DFT results

* VNbB<sub>8</sub> (C2/m, monoclinic): PBEsol+DMFT largest lasting moment of a d shell in the paramagnet 0.227 μB, largest instantaneous moment of a d shell 1.771 μB, mass enhancement of the quasiparticles 1.156
* YNdBr<sub>5</sub> (P2<sub>1</sub>/m, monoclinic): r2SCAN+rVV10 shifted to the HSE06 gap refractive index at long wavelengths 2.36, electronic permittivity 5.59, refractive index at 589 nm 2.10, birefringence at long wavelengths 0.354, birefringence at 589 nm 0.432, onset of direct absorption at 1 per μm 1.08 eV
* Pb2EuI6 (R-3m): r2SCAN+rVV10 bulk over shear modulus 2.02, longitudinal sound speed 2.00 km/s, transverse sound speed 1.10 km/s, mean sound speed 1.22 km/s, Debye temperature 104 K, minimum lattice thermal conductivity 0.19 W/(m K)
* zinc-blende indium(III) nitride: DFT-PBEsol volume 15.5 Å³/atom; vs measured: InN (P63mc): volume 15.39 Å³/atom (diffraction)
* CsSCN (caesium thiocyanate) (Pnma, orthorhombic): r2SCAN and r2SCAN+rVV10 highest polar longitudinal frequency 2112 cm-1
* NiTi<sub>2</sub>P<sub>2</sub> (P6<sub>3</sub>/mmc, hexagonal): DFT (r2SCAN) states at the Fermi level 0.31 per eV per atom
* amorphous Zr65Ta35 oxide: r2SCAN+rVV10 (remark: a learned potential made the glass; this method failed its lab check; its conductivities tend to be low) Allen-Feldman thermal conductivity (100 K) 0.427 W/(m K), Allen-Feldman thermal conductivity (150 K) 0.603 W/(m K), Allen-Feldman thermal conductivity (200 K) 0.733 W/(m K), Allen-Feldman thermal conductivity (250 K) 0.827 W/(m K), Allen-Feldman thermal conductivity (400 K) 0.980 W/(m K), Allen-Feldman thermal conductivity (500 K) 1.03 W/(m K)
* KMnO4 (Pnma), (001)-oriented surface, 11.1 Å thick film: DFT (r2SCAN) surface energy 0.16 J/m2
* SnCdBrCl<sub>3</sub> (Cmcm, orthorhombic): r2SCAN+rVV10 volume 28.0 Å³/atom
* Cs<sub>3</sub>HSe<sub>2</sub>O<sub>8</sub> (P2<sub>1</sub>/m, monoclinic): DFT (r2SCAN) field gradient Vzz (H) 1.69 ×10²¹ V/m², field gradient's asymmetry (H) 0.28, quadrupole coupling size (H) 0.117 MHz, highest NQR line (H) 0.096 MHz
* Zr<sub>4</sub>C<sub>5</sub> (I4/m, tetragonal), constrained to the Ti<sub>4</sub>C<sub>5</sub> lattice: DFT (r2SCAN) density of states within about 0.2 eV of the Fermi level 0.318 states/eV per atom
* C<sub>16</sub>H<sub>28</sub>O<sub>2</sub>S<sub>2</sub>Si<sub>4</sub> (P-1, triclinic): r2SCAN+rVV10 distance to the next valence band 0.19 eV